{"compound": "Ti5WIn2", "space_group": "I4/mmm", "method": "DFT-PBEsol", "volume [Å³/atom]": 17.2}
{"compound": "CaSnGe6Se8", "space_group": "Immm, #71", "method": "DFT (r2SCAN)", "volume [Å³/atom]": 23.5}
{"compound": "YCd4O(BO3)3", "space_group": "Cm", "method": "r²SCAN+D4", "volume [Å³/atom]": 11.8, "measured": "volume = 11.94 Å³/atom (293 K, diffraction)"}
{"compound": "PdTe2O6F2", "space_group": "P-3, #147", "method": "r²SCAN+rVV10", "volume [Å³/atom]": 13.8}
{"compound": "NiCu2", "space_group": "C2/m, #12", "method": "hybrid DFT (HSE06)", "volume [Å³/atom]": 11.4}
{"compound": "Ni3Te4", "space_group": "C2/m, #12", "method": "DFT-PBEsol", "volume [Å³/atom]": 19.5}
{"compound": "PdSb2S4", "space_group": "P21/c", "method": "r²SCAN+rVV10", "volume [Å³/atom]": 23.2}
{"compound": "CdCaTe2", "space_group": "P4/mmm, #123", "method": "hybrid DFT (HSE06)", "volume [Å³/atom]": 30.5}
{"compound": "LiInO2 (lithium indate)", "space_group": "I-42d, #122", "method": "r²SCAN+D3(BJ)", "volume [Å³/atom]": 12.6}
{"compound": "CdNbO3F", "space_group": "P21/m, #11", "method": "DFT (r2SCAN)", "volume [Å³/atom]": 13.8}
{"compound": "LaY2Cu", "space_group": "P4/mmm, #123", "method": "DFT (r2SCAN)", "volume [Å³/atom]": 28.2}
{"compound": "BeMg3SeTeS2", "space_group": "Cm", "system": "-1.6% uniaxial strain along [010]", "method": "PET-OMat-S+D3(BJ) (machine-learned potential)", "volume [Å³/atom]": 23.0}
{"compound": "Hf2O3Se", "space_group": "Pnma, #62", "method": "r²SCAN+rVV10", "volume [Å³/atom]": 14.1}
{"compound": "ScIrAl2", "space_group": "Cmcm, #63", "method": "DFT (r2SCAN)", "volume [Å³/atom]": 17.2}
{"compound": "rock-salt SrS", "space_group": "Fm-3m", "method": "r²SCAN+rVV10", "volume [Å³/atom]": 27.2, "measured": "volume = 27.27 Å³/atom (diffraction)"}
{"compound": "K3CaCr2Cl9", "space_group": "P-3m1, #164", "method": "r²SCAN+U+rVV10", "volume [Å³/atom]": 25.7}